Simulation summary

Task: estimate the GGA-PBEsol result for KZn2As2 in I4/mmm.
Answer: 300 K nanowire resistivity for a square cross section 8 nm on a side 33.5 μΩ·cm

Task: estimate the GGA-PBE result for rock-salt niobium(IV) carbide.
Answer: near-Fermi-level density of states (DOS, window half-width ≈ 0.2 eV) 0.372 states/eV per atom, mean magnitude of the group velocity on the Fermi surface 7.988 10⁵ m/s, arithmetic mean of the Voigt and Reuss shear moduli 202.9 GPa, E_VRH 497.4 GPa, C11 662.5 GPa and C12 121.8 GPa
As measured, it has a shear modulus of 198 GPa (room-temperature experiment of Brown et al. 1966), a Young's modulus of 580 GPa, a C11 of 620 GPa (rock salt, single crystal) and a C12 of 200 GPa (rock salt, single crystal).

Task: estimate the HSEsol result for NaAlPoTe in I2₁2₁2₁.
Answer: calculated bandgap 2.35 eV

Task: estimate the r²SCAN+rVV10 result for SrPb2I6 in P-31m.
Answer: net magnetic moment μ 0.00 μ_B/atom